1. Ga2SiS5 (Imm2, no. 44): r2SCAN cell volume per atom 21.8 Å³/atom
2. Yb2IrIn8 (P4/mmm): r2SCAN cell volume per atom 23.4 Å³/atom
3. CaNbN2 (R-3m): r2SCAN cell volume per atom 12.1 Å³/atom
4. ZnLi4P2 (R3m, no. 160): HSE06 cell volume per atom 14.1 Å³/atom
5. Sc11Er5O24 (P-1, no. 2), nonmagnetic calculation: r2SCAN cell volume per atom 12.6 Å³/atom
6. Cd2STe (P-4m2): PBEsol cell volume per atom 29.3 Å³/atom
7. alpha-AlCaF5 (C2/c, no. 15): r²SCAN+rVV10 cell volume per atom 12.9 Å³/atom; vs measured: volume = 13.09 Å³/atom (diffraction)
8. purple plague (AuAl2) (Fm-3m), at 2.5 GPa: r2SCAN cell volume per atom 17.7 Å³/atom; vs measured: AuAl2 (Fm-3m) at ambient pressure: volume = 18.00 Å³/atom (diffraction)